DFT results

FeIr8 (I4/mmm), (110) surface, 11.4 Å film by PBEsol+DMFT -> Sommerfeld coefficient γ 31.122 mJ/(mol K²)
Be5Fe (F-43m), +3% uniaxial strain along [001] by PBEsol+DMFT -> Sommerfeld coefficient γ 26.850 mJ/(mol K²)
Ti-Co compound Ti₃Co₁₃ (P-6m2), 16 GPa by PBEsol+DMFT -> Sommerfeld coefficient γ 99.44 mJ/(mol K²)
Ru-Rh-Zn-Sn compound RuRhZnSn (F-43m) by PBEsol+DMFT -> Sommerfeld coefficient γ 3.256 mJ/(mol K²)
samarium cobalt antimonide SmCoSb₂ (P4/nmm), (100) face, 4.3 Å thick by PBEsol+DMFT -> Sommerfeld coefficient γ 8.236 mJ/(mol K²)
nickel vanadium oxide NiVO₄ (P2/c) by PBEsol+DMFT -> Sommerfeld coefficient γ 31.458 mJ/(mol K²)
FeCoTe4 (P2/m) by PBEsol+DMFT -> Sommerfeld coefficient γ 39.420 mJ/(mol K²)
Pd-Cu-Ag compound Pd₄CuAg (C2/m) by PBEsol+DMFT -> Sommerfeld coefficient γ 13.428 mJ/(mol K²)
Ni-Pt-Zn compound NiPt₂Zn (P4/mmm) by PBEsol+DMFT -> Sommerfeld coefficient γ 16.864 mJ/(mol K²)
magnesium nickel phosphide MgNiP (P4/nmm) by PBEsol+DMFT -> Sommerfeld coefficient γ 4.488 mJ/(mol K²)
Sn-Ni compound SnNi₃ (I4/mmm) by PBEsol+DMFT -> Sommerfeld coefficient γ 11.020 mJ/(mol K²) [measured: SnNi3 (P63/mmc): Sommerfeld coefficient 9 mJ/(mol K²) (from the heat capacity, on a polycrystal)]
YScCuNi (F-43m), on the lattice of YScIrNi by PBEsol+DMFT -> Sommerfeld coefficient γ 8.276 mJ/(mol K²)
barium copper oxide Ba₂CuO₄ (I4/mmm) by PBEsol+DMFT -> Sommerfeld coefficient γ 2.401 mJ/(mol K²)
V-Mn-Ga compound VMn₂Ga (Fm-3m) by PBEsol+DMFT -> Sommerfeld coefficient γ 45.64 mJ/(mol K²)
rhombohedral perovskite CuLaO₃ by PBEsol+DMFT -> Sommerfeld coefficient γ 3.690 mJ/(mol K²)
Sc-Co-Pd compound Sc₅Co₄Pd (P4/mmm) by PBEsol+DMFT -> Sommerfeld coefficient γ 16.53 mJ/(mol K²)